First-principles data

Formula, Symmetry, Method, Remark, Refractive index (RI), Refractive index anisotropy (Δn), measured
cubic BaZrO3, Pm-3m, PBE0, "of the electrons alone, at long wavelengths", 2.05, 0.000, -
perovskite GdScO3, -, revPBE+D3, "of the electrons alone, at long wavelengths", 2.23, 0.0605, "GdScO3 (Pnma): refractive index = 2.17 (film, ellipsometry at 400 nm)"